- RbPN2 (Fd-3m, cubic): BLYP theoretical bandgap 3.00 eV
- Bi6Ca8Sr (R-3, rhombohedral): r2SCAN and r2SCAN+rVV10 highest LO frequency of the IR-active modes 202 cm-1
- ZnCuF6 (R-3, rhombohedral): r²SCAN electric field gradient Vzz at Cu -0.19 ×10²¹ V/m², η of the EFG at Cu 0.00, magnitude of e²qQ/h at the Cu site 1.02 MHz, highest-frequency Cu NQR line 0.510 MHz, electric field gradient Vzz at Zn -0.73 ×10²¹ V/m², η of the EFG at Zn 0.00
- NiTh (Pnma, orthorhombic): r²SCAN absorption cross section per unit volume of a small sphere in water from 400 to 700 nm 14 μm²/μm³, absorption cross section per unit volume of a small sphere in water from 700 to 1350 nm 3.6 μm²/μm³
- Pt2NbAl (P4/mmm): r²SCAN CIELAB lightness 75, colour parameter a* 3, CIE b* 4, chroma (C*ab) 5
- Nb5Mo4Ru (P4/mmm): SevenNet-l3i5 (machine-learned potential) c44 42.67 GPa, Poisson's ratio (Hill) 0.416, polycrystalline P-wave velocity 5.495 km/s, transverse elastic wave velocity in the polycrystal 2.083 km/s, Debye temperature derived from elastic moduli 274.3 K
- Al13Mg16 (Cm, monoclinic): r²SCAN B0 55 GPa
- amorphous Si32Te63Se5: r2SCAN+rVV10 (remark: a learned potential made the glass; this method failed its lab check; its conductivities tend to be low) thermal conductivity (Allen-Feldman, 300 K) 0.121 W/(m K), α(300 K) 0.113 mm²/s
- Mn2Ba3O5 (Immm, orthorhombic): r2SCAN+rVV10 (remark: not the ground state) formation energy from the elements -2.55 eV atom⁻¹
- Cs4Pb4I3Cl9 (Pm): r²SCAN theoretical smallest direct gap 3.094 eV
- Co3KCs2Se6 (C2/m, monoclinic), under biaxial strain of +2.4% in the (100) plane, other dimensions fixed: r²SCAN lowest zone-centre optic mode frequency (negative when imaginary) 35.66 cm-1
- BaSi4O9 (P-6c2): DD-RSH-CAM theoretical widest gap in the density of states around EF 8.698 eV, theoretical E_LUMO − E_HOMO 8.698 eV
- Al7Zn2Y3 (R-3m, rhombohedral): r²SCAN plasma energy ħω_p 3.08 eV, root mean square (RMS) electron velocity on the Fermi surface 5.19 ×10⁵ m/s, product of electrical resistivity ρ and carrier mean free path λ 28.4 ×10⁻¹⁶ Ω m², ωp,min 3.02 eV, maximum plasma frequency 3.19 eV, ρλ product along the best axis 26.2 ×10⁻¹⁶ Ω m²
- NiAgI4 (C2, monoclinic), under +3% shear between [010] and [100]: GAM net spin moment 0.00 μB/atom
- Pa4MgO10 (I4/m, tetragonal): r²SCAN resistivity–mean free path product along the worst axis 71.4 ×10⁻¹⁶ Ω m², transport spin polarization Pt 100 %
- IrNiCa2O6 (P21/c, monoclinic): r2SCAN+U B0 156 GPa
- LuKO2 (P63/mmc, hexagonal): HSE06 V/N 15.4 Å³/atom
- CO2 (carbon dioxide) (P42/mnm, tetragonal): r2SCAN+rVV10 B0 11 GPa; vs experiment: CO2 (Pa-3): bulk modulus = 8 GPa (from measured speeds of sound)
- nowackiite (Zn3Cu6As4S12), substitutional Co on the Zn site: r2SCAN with HSE06 band edges (remark: further charges may be stable) PL FWHM (300 K, hole capture, initial charge -1) 0.21 eV
- OsSn (P213), temperature: 300: HSE06 κph at 300 K along the most thermally conductive direction, from the BTE at the HSE06 level 5.70 W/(m K), mean lattice contribution to the thermal conductivity at 300 K with all elements monoisotopic (Boltzmann equation, HSE06) 5.77 W/(m K), HSE06-BTE ratio of four-phonon to total scattering for heat-conducting modes at T = 300 K 3.9 %, phonon mean free path at 50% cumulative lattice thermal conductivity at 300 K (BTE, HSE06) 31.4 nm, BTE-calculated a-axis lattice thermal conductivity κL at T = 300 K at the HSE06 level 5.70 W/(m K), lattice thermal conductivity along the b axis at 300 K from the Boltzmann transport equation with HSE06 5.70 W/(m K)
- rock-salt AgCl (Fm-3m): PET-OMat (a learned potential that was trained on PBE), at its own relaxed structure and not DFT's V/N 22.0 Å³/atom; vs experiment: volume = 21.33 Å³/atom (diffraction)
- GaPt3Pd4 (C2/m, monoclinic): r²SCAN absorptive part of the interband relative permittivity at 3 eV 11, absorptive part of the interband relative permittivity at 5 eV 5.6
- BiLaSb2 (P4/mmm, tetragonal): r2SCAN+rVV10 stiffness matrix element C11 70.8 GPa, stiffness matrix element C12 49.0 GPa, stiffness matrix element C13 61.4 GPa, stiffness matrix element C33 80.9 GPa, stiffness matrix element C44 34.1 GPa, stiffness matrix element C66 5.6 GPa
- PdCuY2O6 (P21/c, monoclinic): r2SCAN+U m(Cu) 0.68 μB